Laboratory data

According to lab measurements, BaB6 (Pm-3m, Z = 1, diffraction) has a unit cell volume of 77.75 Å³.
According to lab measurements, NaBH4O4 (P21/c, Z = 4, diffraction) has a unit cell volume of 355.4 Å³.
According to lab measurements, LiZnN (fluorite type, F-43m, Z = 4) has a unit cell volume of 116 Å³.
In the laboratory, La5C2Cl9 (P-1, 32 atoms per cell, diffraction) shows a unit cell volume of 783.5 Å³.
According to lab measurements, MoH12PdN4O4 (I41/amd, Z = 4, diffraction) has a unit cell volume of 866.2 Å³.
In the laboratory, K3FeC6N6 (Pbcn, 64 atoms per cell, diffraction) shows a unit cell volume of 1170 Å³.
According to lab measurements, BiAlO3 (R3c, hexagonal axes, 30 atoms per cell, powder) has a unit cell volume of 335 Å³.
In the laboratory, FeSe (tetragonal PbO/PbFCl type, P4/nmm, 4 atoms per cell, powder XRD) shows a unit cell volume of 78.54 Å³.
In the laboratory, Fe3Ge2O8 (P21/c, Z = 4, diffraction) shows a unit cell volume of 575.3 Å³.
According to lab measurements, Ba2CuB2O6 (Pnma, Z = 8, diffraction) has a unit cell volume of 1258 Å³.
In the laboratory, K2CuH12S2O14 (P21/c, Z = 2, diffraction) shows a unit cell volume of 658.2 Å³.
According to lab measurements, GdMgPb (I4/mmm, Z = 4, 295 K, powder X-ray diffraction) has a unit cell volume of 316.9 Å³.
In the laboratory, LiB11H12C (Pca21, Z = 4, diffraction) shows a unit cell volume of 892.3 Å³.
According to lab measurements, ThO2 (fluorite, Fm-3m, 12 atoms per cell, 293 K, 15 ppm metal impurities) has a unit cell volume of 175.3 Å³.
In the laboratory, CH2ON4 (P41212, Z = 4, 296 K, diffraction) shows a unit cell volume of 336.5 Å³.
In the laboratory, Mo3Al2C (beta-Mn (A13) type, cubic, P4132, Z = 4, X-ray diffraction) shows a unit cell volume of 323.8 Å³.
In the laboratory, Cd2H5C2S2N5O8 (P-1, 48 atoms per cell, 293 K, diffraction) shows a unit cell volume of 507.2 Å³.
According to lab measurements, CeAg2Ge2 (CeAl2Ga2 type, I4/mmm, Z = 2) has a unit cell volume of 202.2 Å³.
According to lab measurements, Cs2AgAuCl6 (Fm-3m, Z = 4, diffraction) has a unit cell volume of 1141 Å³.
According to lab measurements, C12H16CdN2O10 (P-1, 41 atoms per cell, 296 K, diffraction) has a unit cell volume of 386 Å³.
According to lab measurements, BaAsAu (P63/mmc, 6 atoms per cell, diffraction) has a unit cell volume of 160.8 Å³.
According to lab measurements, BaNiO3 (P63/mmc, Z = 2, diffraction) has a unit cell volume of 132 Å³.
In the laboratory, Pr2Pd3Ge5 (U2Co3Si5-type orthorhombic, Ibam, Z = 4, powder XRD) shows a unit cell volume of 753.6 Å³.
According to lab measurements, Fe2WO6 (Pbcn, Z = 4, diffraction) has a unit cell volume of 381.1 Å³.